According to r²SCAN, PdPS (C2/c, No. 15) has a net moment of 0.00 μB per atom.

At the GGA-PBEsol level, rock-salt ScN (Fm-3m, No. 225) shows a volume of 11.1 Å³ per atom. Measurements on it find a volume of 10.94 Å³/atom (diffraction).